formula  space group  case  method  remark  result  expt.
In2O3–HfO2–SnO2 glass (44.9 mol% In2O3, 43.5 mol% HfO2, 11.6 mol% SnO2)  -  -  r²SCAN+rVV10  a learned potential made the glass; this method failed its lab check; its conductivities tend to be low  thermal conductivity (Allen-Feldman, 100 K) 0.443 W/(m K); thermal conductivity (Allen-Feldman, 150 K) 0.593 W/(m K); thermal conductivity (Allen-Feldman, 200 K) 0.700 W/(m K); thermal conductivity (Allen-Feldman, 250 K) 0.774 W/(m K); thermal conductivity (Allen-Feldman, 400 K) 0.888 W/(m K); thermal conductivity (Allen-Feldman, 500 K) 0.921 W/(m K)  -
Zn3Ta2O8  C2/c  -  G0W0 from r²SCAN  -  computed fundamental band gap from G₀W₀ 5.89 eV  band gap 4.5 eV (powder, UV-Vis diffuse reflectance)
Y3PtZn2  P-3m1  -  r²SCAN  -  modulus of rigidity (G) 38.9 GPa; Young modulus 101 GPa; Poisson ratio 0.30; crystallographic density Dx 7.48 g cm⁻³; bulk modulus (K) 82.5 GPa; universal anisotropy factor AU 0.14  -
Tl2Ag2HfSe4  C2/m  -  r²SCAN+rVV10 shifted to the HSE06 gap  -  index of refraction along b at a wavelength of 589 nm 3.59; refractive index at 589 nm approximately along c* 3.66; refractive index at 589 nm for light polarized at 3° to a 4.38  -
RbPb2CeCl8  P2/m  -  r²SCAN+U  -  magnetisation μ0M 0.028 T  -
YNi3ZnAl  P2/m  on the lattice of CaNi3ZnAl  r²SCAN+SOC  -  mean density of states in a window of roughly ±0.2 eV centred on EF 0.660 states/eV per atom  -
Zn3SSeTe  Imm2  -  GGA-PBEsol  -  lowest Γ-point phonon frequency excluding acoustic modes (imaginary reported as negative) 55.27 1/cm  -
corundum-type In2S3  -  Sb_S defect, 1 in 24  HISS  -  computed largest gap near EF 1.118 eV; computed energy separation between the highest filled and lowest empty states 1.118 eV; net magnetic moment of the simulation cell (spin only) 1 μB; largest local magnetic moment (spin contribution) 0.346 μB  undoped In2S3 (β, I41/amd): band gap 2.0 eV (direct)
ZrSbH  P-6m2  -  r²SCAN  -  interband ε2 at 0.5 eV 7.2; interband ε2 at 0.75 eV 8.8; interband ε2 at 1 eV 14; interband ε2 at 1.25 eV 16; interband ε2 at 1.5 eV 26; interband ε2 at 2 eV 26  -
Ba2Ag2SbP  P-6m2  electrons  r²SCAN+SOC  The undoped crystal's own electrons and holes change the coefficient by 10 μV/K or more up to 10¹⁸ per cm³ at 300 K, up to 10²⁰ at 600 K and up to 10²⁰ at 900 K, and the second set's often at heavier doping and lower temperature too. Those values, of which some even have their sign reversed, hang on the gap, and on giving electrons and holes the same relaxation time. r2SCAN usually makes a gap too narrow. HSE06 gives these bands a gap of 0.38 eV  Seebeck coefficient S at T = 900 K and doping concentration 1e+18 cm⁻³ 5 μV/K; Seebeck coefficient S at T = 900 K and doping concentration 1e+19 cm⁻³ -29 μV/K; Seebeck coefficient S at T = 900 K and doping concentration 1e+20 cm⁻³ -220 μV/K; Seebeck coefficient S at T = 900 K and doping concentration 1e+21 cm⁻³ -154 μV/K  -
Sr2Ca2Sb2S  I4/mmm  -  r²SCAN+rVV10 and r²SCAN  -  Froehlich coupling parameter of the electron polaron 1.32; electron polaron binding energy Ep 25 meV; m*_pol (electron) 0.37 m_0; Fröhlich α (holes) 2.11; E_bind of the hole polaron 39 meV; effective LO phonon energy ħω_LO 18 meV  -
Sc2RuPt  P4/mmm  +1% biaxial strain in the (100) plane  GGA-PBEsol  -  lowest Γ-point phonon frequency excluding acoustic modes (imaginary reported as negative) 122.6 1/cm  -
tetragonal WB(001)/orthorhombic TiP2S6(110)  -  -  r²SCAN+rVV10  this method failed a lab check: work of separation  work of separation 1.02 J m⁻²  -
C12H9ClN4O6  P21  -  r²SCAN+rVV10  -  conduction-band effective mass 10.00 m_0  -
rhombohedral CaPdF6(01-12)/cubic Cu3TaSe4(110)  -  -  r²SCAN+rVV10  -  work of separation 0.593 J m⁻²; shortest interfacial contact distance 1.89 Å; interface dipole (ID) 1.86 eV  -
OF2  P42/mnm  -  TPSS  doubtful: it includes the strain energy of another functional's geometry  ΔE relative to Pnma 512.8 meV atom⁻¹  -